{"formula": "rhombohedral Al3B4N7", "sg": "R3m", "case": "-1% uniaxial deformation along [11-20]", "xc": "r²SCAN", "calculated band gap E_g [eV]": 3.6}
{"formula": "triclinic Ba8Bi4O17", "sg": "P1", "xc": "HSE", "calculated band gap E_g [eV]": 1.7}
{"formula": "orthorhombic Zr3AlC", "sg": "Cmcm", "xc": "r²SCAN", "calculated band gap E_g [eV]": 0.0}
{"formula": "BeGaAlTe4", "sg": "I-4", "case": "-0.8% biaxial strain in the (001) plane", "xc": "HISS+SOC", "calculated band gap E_g [eV]": 1.6}
{"formula": "monoclinic La2AgIn3", "sg": "Cm", "xc": "r²SCAN", "calculated band gap E_g [eV]": 0.0}
{"formula": "tetragonal Ba7Sc3N2", "sg": "I4/mmm", "case": "lattice fixed to that of Ba7Bi3N2", "xc": "GGA-PBEsol", "calculated band gap E_g [eV]": 0.0}
{"formula": "tetragonal Fe3Pt2Pd", "sg": "P4/mmm", "case": "moments aligned ↑↑↓", "xc": "GGA-PBEsol", "calculated band gap E_g [eV]": 0.0}
{"formula": "rhombohedral SrNiAl2(11-20) surface", "sg": "R-3m", "case": "12.5 Å thick film", "xc": "LDA", "calculated band gap E_g [eV]": 0.0}
{"formula": "C11H9N5O", "sg": "P21", "xc": "HSE", "calculated band gap E_g [eV]": 4.0}
{"formula": "monoclinic KAgYCl5", "sg": "C2/c", "xc": "HSE", "calculated band gap E_g [eV]": 5.0}
{"formula": "tetragonal AgFe2AlTe4", "sg": "I-42m", "xc": "r²SCAN+rVV10", "calculated band gap E_g [eV]": 0.4}
{"formula": "orthorhombic CaAuIn(100) surface", "sg": "Pnma", "case": "14.6 Å thick film", "xc": "HSE12", "calculated band gap E_g [eV]": 0.0}
{"formula": "tetragonal Ba2Al2O5", "sg": "I-42m", "xc": "PBEsol+D3(BJ)", "calculated band gap E_g [eV]": 2.7}
{"formula": "spinel manganous ferrite", "sg": "Fd-3m", "xc": "optB88-vdW", "calculated band gap E_g [eV]": 0.0, "measured": "MnFe2O4 (Fd-3m): optical gap 1.5 eV (nanostructure, 6 nm, diffuse reflectance)"}
{"formula": "PbSnMgTe3", "sg": "Imm2", "case": "+2% biaxial strain in the (100) plane", "xc": "HSE", "calculated band gap E_g [eV]": 0.3}
{"formula": "tetragonal BaAu2O4", "sg": "I4_1/a", "xc": "DD-r²SCANH with spin-orbit coupling", "calculated band gap E_g [eV]": 3.2}
{"formula": "hexagonal NaCuS", "sg": "P6_3/mmc", "xc": "LDA", "calculated band gap E_g [eV]": 0.2}
{"formula": "Na4NiIn3O8", "sg": "R-3m", "xc": "HSE", "calculated band gap E_g [eV]": 0.0}
{"formula": "Mo2CoB2", "sg": "Immm", "xc": "GGA-PBEsol", "calculated band gap E_g [eV]": 0.0}
{"formula": "BiAlBr6", "sg": "P-1", "xc": "HSE", "calculated band gap E_g [eV]": 3.6}
{"formula": "tetragonal NaCaMgZrCo3Si3", "sg": "P4/nmm", "xc": "r²SCAN+rVV10", "calculated band gap E_g [eV]": 0.0}
{"formula": "trigonal Co2PtNiCu4(11-20) surface", "sg": "P3m1", "case": "3.8 Å thick film", "xc": "HSE", "calculated band gap E_g [eV]": 0.0}
{"formula": "monoclinic YInSc2Al2N6", "sg": "Cm", "xc": "DD-RSH-CAM", "calculated band gap E_g [eV]": 2.5}
{"formula": "W2GaP", "sg": "P4mm", "xc": "HSEsol", "calculated band gap E_g [eV]": 0.0}